First-principles data

Task: estimate the SCAN result for W2GaSi3 (space group P4mm, #99).
Answer: volume 13.8 Å³/atom

Task: estimate the LDA result for VS2 (space group P63/mmc, #194) (remark: doubtful).
Answer: volume 15.1 Å³/atom

Task: estimate the HSE06+D3 result for MgTe (space group F-43m).
Answer: volume 32.1 Å³/atom
Experiment gives MgTe (P63mc) a volume of 32.42 Å³/atom (diffraction).

Task: estimate the PET-OMAD-S (machine-learned potential) result for rock-salt TiC (space group Fm-3m, #225).
Answer: volume 9.9 Å³/atom
In experiments on it, the volume is 10.13 Å³/atom (diffraction).

Q: What does optB86b-vdW give for Bi (space group P-3m1, #164) (no spin)?
A: The volume is 37.1 Å³/atom.
When Bi (R-3m) is measured, the volume is 35.39 Å³/atom (diffraction).

Q: What does r2SCAN give for NbWB3 (space group Cmcm, #63)?
A: The volume is 9.7 Å³/atom.

Q: What does PET-OMat-S (machine-learned potential) give for 6H-ZnS (space group P63mc) (-2% biaxial strain in the (10-10) plane)?
A: The volume is 19.7 Å³/atom.
As measured, unstrained ZnS (8-layer polytype, P63mc) has a volume of 19.71 Å³/atom (diffraction).

Q: What does MACE-MPA-0 (machine-learned potential) give for CuRh2Te4 (space group Fd-3m)?
A: The volume is 24.2 Å³/atom.

Task: estimate the r2SCAN+D4 result for Cd2ZnO3 (space group Cc) (at 10 GPa).
Answer: volume 11.3 Å³/atom

Q: What does PBEsol give for KCaP (space group P4/nmm, #129)?
A: The volume is 30.3 Å³/atom.

Q: What does r2SCAN give for KHfS2F (space group P21/m, #11)?
A: The volume is 22.9 Å³/atom.

Task: estimate the r2SCAN+rVV10 result for CuZrNbO5 (space group P21/c, #14) (no spin).
Answer: volume 11.9 Å³/atom

Task: estimate the r2SCAN+U result for CdNi2O4 (space group I41/amd, #141).
Answer: volume 11.0 Å³/atom

Q: What does PBEsol give for Ba5N2SeS (space group Cm)?
A: The volume is 29.3 Å³/atom.

Task: estimate the r2SCAN result for VAuGa (space group P4/nmm).
Answer: volume 15.5 Å³/atom

Task: estimate the vdW-DF3-opt2 result for BeHg2O3 (space group Imm2, #44).
Answer: volume 13.1 Å³/atom

Task: estimate the HSE06 result for Ge5P6 (space group C2/m, #12).
Answer: volume 25.5 Å³/atom

Q: What does r2SCAN+SOC give for Au2GeSe3 (space group Imm2)?
A: The volume is 25.2 Å³/atom.

Task: estimate the r2SCAN+rVV10 result for ordered HgSe0.75S0.25 (space group Pmn21, #31).
Answer: volume 28.1 Å³/atom

Q: What does PET-MAD-S 1.6+D3(BJ) (machine-learned potential) give for delafossite CuInO2 (space group R-3m, #166) (-0.5% uniaxial strain along [0001])?
A: The volume is 13.5 Å³/atom.
Experiment gives unstrained CuInO2 (R-3m) a volume of 13.60 Å³/atom (diffraction).

Task: estimate the r2SCAN+rVV10 result for Tl2MnSiSe4 (space group I-42m).
Answer: volume 25.9 Å³/atom

Task: estimate the HSE06 result for TiGe7O16 (space group P-4).
Answer: volume 17.3 Å³/atom

Q: What does r2SCAN+D3(BJ) give for C48H20Cl4 (space group P-1, #2) (at 4 GPa)?
A: The volume is 8.7 Å³/atom.
Experiment gives C48H20Cl4 (P-1) at ambient pressure a volume of 10.75 Å³/atom (200 K, diffraction).

Task: estimate the r2SCAN result for B27 TiSi.
Answer: volume 14.8 Å³/atom